Calculated properties

Calculations on Rb2UNp2S6 in C2/m with r2SCAN+rVV10 yield a Np 5f electron count per atom (filled states) of 4.2, a mean energy of the filled neptunium 5f states measured from the valence band edge of -0.49 eV, a S 3p electron count per atom (filled states) of 4.7 and a mean energy of the filled sulfur 3p states measured from the valence band edge of -3.03 eV.
With DFT (r2SCAN), we obtain for Na2HoTmS4 in P2/m an energy separation between the two highest valence bands of 0.00 eV.
Calculations on CsCu3TiSe4 in P21/m with r2SCAN+rVV10 yield a stiffness matrix element C44 of 2.6 GPa, a stiffness matrix element C55 of 19.4 GPa, a stiffness matrix element C66 of 20.0 GPa, a stiffness matrix element C15 of -0.4 GPa, a stiffness matrix element C25 of -0.5 GPa and a stiffness matrix element C35 of -0.6 GPa.
Calculations on MgNi14Ir in Amm2 with r2SCAN with spin–orbit coupling yield a magnetic hardness parameter √(K/(μ₀M_s²)) of 0.80, an upper limit of the energy product of 86 kJ/m³ and a spin part of the magnetisation of 0.66 T.
Experimentally, Mg3FeO4 (alloy, Fm-3m) has a bulk modulus of 162 GPa (X-ray diffraction in a diamond anvil cell at 300 K). With r2SCAN+U, we obtain for Mg3FeO4 in Pm-3m a bulk modulus B of 170 GPa.
With r2SCAN+rVV10, we obtain for HfP2S6 in R3 a Vzz at the Hf nucleus of -11.5 ×10²¹ V/m², an asymmetry parameter η of the Hf EFG tensor of 0.00, an unsigned quadrupole coupling constant (QCC) of Hf of 935 MHz and a highest zero-field quadrupole resonance frequency of the Hf nuclei of 200 MHz.
Calculations on Sr3Zn4Sn2 in C2/m with DFT (r2SCAN) (remark: metallic, and in good metals electrons carry most of the heat) yield a Pugh ratio (K/G) of 1.43, a longitudinal wave speed cL of 3.85 km s⁻¹, a transverse sound velocity of 2.32 km s⁻¹, a vm of 2.56 km s⁻¹, a Debye temperature of 255 K and a κL,min of 0.53 W/m·K.
With hybrid DFT (HSE06), we obtain for NdYS3 in Pnma (remark: 4f levels left out) a calculated band-gap energy of 1.53 eV.
Calculations on FeSeS in P21/c (at 600 kelvin) with DFT (r2SCAN) yield a median mean free path of heat-carrying phonons of 31 nm, a median vg of heat-carrying phonons of 3.7 km s⁻¹ and a thermal-conductivity-weighted median phonon lifetime of 8.0 ps.
With DFT (PBEsol), we obtain for InAsSSe3 in P1 a lowest zone-centre optic mode frequency (negative when imaginary) of 41.84 cm^-1.
With r2SCAN+U, we obtain for Y2CoTiO6 in P21/c a convex hull distance ΔE_hull of 0.0 meV/atom and a D_calc of 5.55 g/cm^3.
Calculations on SrCaBiAmO6 in P-1 with DFT (r2SCAN) yield an Am 5f electron count per atom (filled states) of 5.9, a mean energy of the filled americium 5f states measured from the valence band edge of -1.33 eV, an O 2p electron count per atom (filled states) of 4.9 and a mean energy of the filled oxygen 2p states measured from the valence band edge of -2.66 eV.
Calculations on H_i in gold(I) chloride in I41/amd with hybrid DFT (HSE06) (remark: further charges may be stable) yield an E(+/−) - E_VBM of 0.89 eV and an E_CBM - E(+/−) of 1.26 eV.
With DFT (r2SCAN), we obtain for NH4AgBr3 in P-4m2 a Vzz at the N nucleus of 0.06 ×10²¹ V/m², an asymmetry parameter η of the N EFG tensor of 0.00, an unsigned quadrupole coupling constant (QCC) of N of 0.028 MHz, a highest zero-field quadrupole resonance frequency of the N nuclei of 0.021 MHz, a Vzz at the H nucleus of 3.04 ×10²¹ V/m² and an asymmetry parameter η of the H EFG tensor of 0.00.
With rVV10, we obtain for C28H20N2O2S2 in P21/c (under 2 GPa) a calculated band-gap energy of 1.05 eV.
Calculations on V_Zn in RbZn2(BO3)Cl2 in R32 with r2SCAN with HSE06 band edges yield a number of unpaired electrons per defect of charge +2 of 0.00, a number of unpaired electrons per defect of charge 0 of 0.00, a number of unpaired electrons per defect of charge -1 of 1 and a number of unpaired electrons per defect of charge -2 of 0.00.